DFT results

| Formula | Symmetry | System | Functional | Remark | Result | experiment |
|---|---|---|---|---|---|---|
| monoclinic Tl$_2$ScPaTe$_4$ | P2/m | - | r2SCAN+rVV10 | - | μ_0M_s 0.089 T; spin polarization P at the Fermi energy 99 % | - |
| Fe0.25Sn0.75Pt3 | Pm-3m | random alloy | r2SCAN | - | mixing enthalpy 9.2 meV/atom; regular-solution interaction parameter 0.197 eV per shared site; crystal density 17.96 g cm⁻³; V/V$_{Vegard}$ − 1 0.2 % | - |
| tetragonal LuTaO$_4$ | I4$_1$/amd | - | HSE06+BSE | doubtful | exciton binding energy (lowest direct state) 0.926 eV | - |
| hexagonal KScO$_2$ | P6$_3$/mmc | - | SCAN+rVV10 | - | E$_{form}$ -3.14 eV per atom | - |
| tetragonal MnFe | P4/mmm | - | r2SCAN+SOC | - | magnetization due to electron spin 1.15 T | - |
| cubic HoPt$_3$ | Pm$\bar{3}$m | - | HSEsol | - | mean atomic volume 16.4 Å³ per atom | volume = 16.71 Å³/atom (diffraction) |
| monoclinic MgSe | P2$_1$/m | at 1.5 GPa | PBEsol | without LO-TO splitting | ω$_{max}$(Γ) 363 cm^-1 | - |
| rhombohedral Cs$_3$Rb$_3$MgCl$_8$ | R$\bar{3}$m | - | r2SCAN+rVV10 | - | average Bader volume of Cs 38.3 Å3; average Bader volume of Rb 28.2 Å3; average Bader volume of Mg 5.8 Å3; average Bader volume of Cl 36.2 Å3 | - |
| trigonal LiIrO$_2$ | P$\bar{3}$m1 | - | PBEsol | - | softest optical mode frequency at q = 0 (negative if unstable) -180.4 cm^-1; average high-frequency dielectric constant 6.429; direction-averaged n(0) 2.535; refractive index difference n$_e$ − n$_o$ -0.680 | - |
| trigonal Ca$_3$Ga$_3$TaSi$_2$O$_{14}$(10$\bar{1}$0) slab | P321 | against: SiC | r2SCAN | - | E$_{vac}$ − E$_{VBM}$ (semilocal DFT) 7.92 eV; CBM depth below vacuum (semi-local functional) 3.17 eV | - |
| orthorhombic V$_2$MnAl | Immm | - | r2SCAN | - | elastic tensor component C$_{44}$ 80.5 GPa; elastic tensor component C$_{55}$ 112 GPa; elastic tensor component C$_{66}$ 91.9 GPa | - |
| trigonal Ti$_3$TaC$_2$As$_2$ | P3m1 | - | r2SCAN | - | EFG tensor eigenvalue V$_{zz}$ for Ta -1.52 ×10²¹ V/m²; quadrupole asymmetry parameter for tantalum 0.00; abs(C$_Q$) for Ta 116 MHz; highest Ta NQR frequency 25.0 MHz | - |
| Hg4Te3Se | Pmn21 | - | HSE06+SOC | - | intrinsic c-axis conductivity per unit relaxation time (σ$_c$/τ) at T = 300 K 0.36 ×10¹⁸ per Ω m s; intrinsic c-axis conductivity per unit relaxation time (σ$_c$/τ) at T = 600 K 1.2 ×10¹⁸ per Ω m s; intrinsic c-axis conductivity per unit relaxation time (σ$_c$/τ) at T = 900 K 2.4 ×10¹⁸ per Ω m s | - |
| rhombohedral Sc$_2$In$_2$GaN$_5$ | R3m | - | PBEsol | - | E$_{form}$ -0.74 eV per atom | - |
| Sr3AuGa3Ge2 | P-62m | - | r2SCAN | - | ε″ (interband, 3 eV) 15; ε″ (interband, 5 eV) 5.3 | - |
| orthorhombic LaNi$_3$Cu$_2$ | Cmmm | - | r2SCAN | - | average Bader volume of La 19.8 Å3; average Bader volume of Ni 13.2 Å3; average Bader volume of Cu 13.6 Å3 | - |
| trigonal Sc$_3$Sb$_2$S | P$\bar{3}$m1 | V$_{\mathrm{S}}^{0}$ center, 24-atom cell, from the pure elements | r2SCAN | - | formation energy E$_f$ 4.88 eV | - |
| In2Si2O7 | Fd-3m | - | r2SCAN | - | electron density-of-states effective mass 0.31 m0; 300 K effective density of conduction-band states N$_C$ 4.3e+18 per cm³; splitting between the lowest and second-lowest conduction bands 2.86 eV; m$_h$* 3.3 m0; valence-band density-of-states effective mass 11 m0; effective DOS N$_v$ (T = 300 K) 9.2e+20 per cm³ | - |
| amorphous Zr2Al2O7 | - | interstitial Cu, mean over sites | HSE06 | this method missed its lab check; a learned potential made the glass; often inside a band | vertical CTL (+2 → +3) vs. VBM -0.68 eV; vertical defect level below E$_c$, charge state +2 to +3 5.84 eV | - |
| tetragonal YAuGa$_6$ | P4/mmm | - | r2SCAN | - | E$_{form}$ -0.34 eV per atom | - |
| tetragonal Mn$_4$Pt$_5$ | I4/mmm | - | PBEsol | - | E$_{form}$ -0.21 eV per atom | - |
| tetragonal KInBrCl | P4mm | - | r2SCAN+rVV10 | - | d$_{NN}$(In–Cl) 2.84 Å; d$_{NN}$(K–Br) 3.19 Å | - |
| Fe$_{73}$B$_{18}$Ni$_9$ metallic glass | - | - | r2SCAN | a learned potential made the glass | mass per unit volume 7.472 g cm⁻³; average CN 12.27; avg. bond length 2.480 Å; formation energy 0.026 eV per atom | - |
| rhombohedral MgZnTeSe | R3m | hole transport | HSE06+SOC | - | 300 K Seebeck coefficient when doped to 1e+18 carriers per cubic centimeter 423 uV/K; 300 K Seebeck coefficient when doped to 1e+19 carriers per cubic centimeter 234 uV/K; 300 K Seebeck coefficient when doped to 1e+20 carriers per cubic centimeter 85 uV/K; 300 K Seebeck coefficient when doped to 1e+21 carriers per cubic centimeter 24 uV/K | - |
| monoclinic Ge3SSeTe(010) | Cm | 4.0 Å film | HSE06 | - | surface IP 5.26 eV | - |
| monoclinic CdSbP | C2 | - | r2SCAN+rVV10 | - | energy above the convex hull 64 meV/atom; cohesive energy per atom 2.61 eV per atom; crystal density 5.59 g cm⁻³; formation energy with SOC -0.050 eV per atom | - |
| monoclinic SrHf(AsO$_4$)$_2$ | C2/m | electrons as charge carriers | r2SCAN+SOC | - | peak τ-scaled power factor σS²/τ at 300 K 10 ×10¹⁰ W/(m K² s); peak τ-scaled power factor σS²/τ at 600 K 22 ×10¹⁰ W/(m K² s); peak τ-scaled power factor σS²/τ at 900 K 33 ×10¹⁰ W/(m K² s) | - |
| IrAl8 | I4/mmm | at 5 GPa | HSE06 | - | average DOS within approximately ±0.2 eV of the Fermi level 0.369 states/eV per atom | - |
| monoclinic Mg$_2$Ag$_8$Ga | C2/m | - | r2SCAN | - | Bader partial charge averaged over Mg sites 1.55 e; Bader partial charge averaged over Ag sites -0.42 e; Bader partial charge averaged over Ga sites 0.26 e | - |
| tetragonal La$_5$RuSe$_4$ | I4/m | - | r2SCAN+rVV10 | - | mean atomic volume 28.3 Å³ per atom | - |
| Nb19Ge5 | P2/m | (110) surface | r2SCAN | - | WF 3.68 eV | - |
| tetragonal NiTa$_2$O$_6$ | P4$_2$/mnm | - | AM05 | - | unit-cell edge length a 4.736 Å; unit cell dimension c 8.991 Å | a = 4.722, c = 9.15 Å (diffraction) |